{"formula": "Lu7Te2Pd2 (Imm2, Z = 2, diffraction)", "source": "experimental", "unit cell volume [Å³]": 557.4}
{"formula": "BH6N (Pmn21, Z = 2, 200 K, diffraction)", "source": "experimental", "unit cell volume [Å³]": 131.5}
{"formula": "AlP (zincblende (B3), F-43m, 8 atoms per cell)", "source": "experimental", "unit cell volume [Å³]": 160.1}
{"formula": "Ba3Si6(NO6)2 (P-3, 23 atoms per cell, X-ray diffraction)", "source": "experimental", "unit cell volume [Å³]": 316.9}
{"formula": "ZrCo2Sn (Fm-3m, 16 atoms per cell, diffraction)", "source": "experimental", "unit cell volume [Å³]": 242.2}
{"formula": "K3Ni2O4 (Cmcm, Z = 4, diffraction)", "source": "experimental", "unit cell volume [Å³]": 576.6}
{"formula": "Pt3Yb (ordered Cu3Au type, Pm-3m, Z = 1)", "source": "experimental", "unit cell volume [Å³]": 66.21}
{"formula": "Ag2PS3 (P212121, 48 atoms per cell, diffraction)", "source": "experimental", "unit cell volume [Å³]": 970.2}
{"formula": "PuSi2 (β, AlB2 type, P6/mmm, 3 atoms per cell)", "source": "experimental", "unit cell volume [Å³]": 53.33}
{"formula": "IrTe2 (P-3m1, Z = 1, 300 K, synchrotron powder diffraction)", "source": "experimental", "unit cell volume [Å³]": 72.2}
{"formula": "Ce5Mg41 (I4/m, 92 atoms per cell, diffraction)", "source": "experimental", "unit cell volume [Å³]": 2278}
{"formula": "La2Au2Cd (tetragonal Mo2FeB2 type, P4/mbm, Z = 2, powder, X-ray diffraction)", "source": "experimental", "unit cell volume [Å³]": 262.1}
{"formula": "TlBa2Ca2Cu3O9 (Tl-1223, P4/mmm, Z = 1)", "source": "experimental", "unit cell volume [Å³]": 234}
{"formula": "Li10Pb3 (P-43m, Z = 4, diffraction)", "source": "experimental", "unit cell volume [Å³]": 1025}
{"formula": "KSb (P21/c, Z = 8, diffraction)", "source": "experimental", "unit cell volume [Å³]": 598.3}
{"formula": "PtMg (B20, P213, 8 atoms per cell)", "source": "experimental", "unit cell volume [Å³]": 114.8}
{"formula": "Mg2Ca (hexagonal, P63/mmc, 12 atoms per cell, X-ray diffraction)", "source": "experimental", "unit cell volume [Å³]": 341.6}
{"formula": "NaLiSO4 (P31c, 42 atoms per cell)", "source": "experimental", "unit cell volume [Å³]": 495}
{"formula": "TaS2 (1T, P-3m1, 3 atoms per cell, subcell, modified by charge density waves)", "source": "experimental", "unit cell volume [Å³]": 57.4}
{"formula": "Be2C (CaF2 type, Fm-3m, 12 atoms per cell)", "source": "experimental", "unit cell volume [Å³]": 81.18}
{"formula": "C5H5CuIN2 (P-1, Z = 2, 200 K, diffraction)", "source": "experimental", "unit cell volume [Å³]": 337.1}
{"formula": "LaRe2Si2 (Imma, 20 atoms per cell, diffraction)", "source": "experimental", "unit cell volume [Å³]": 361.6}
{"formula": "CeP2Pt4 (Pnma, Z = 4, 295 K, diffraction)", "source": "experimental", "unit cell volume [Å³]": 470.9}
{"formula": "Lu3(SiNi3)2 (Im-3m, Z = 4)", "source": "experimental", "unit cell volume [Å³]": 649.2}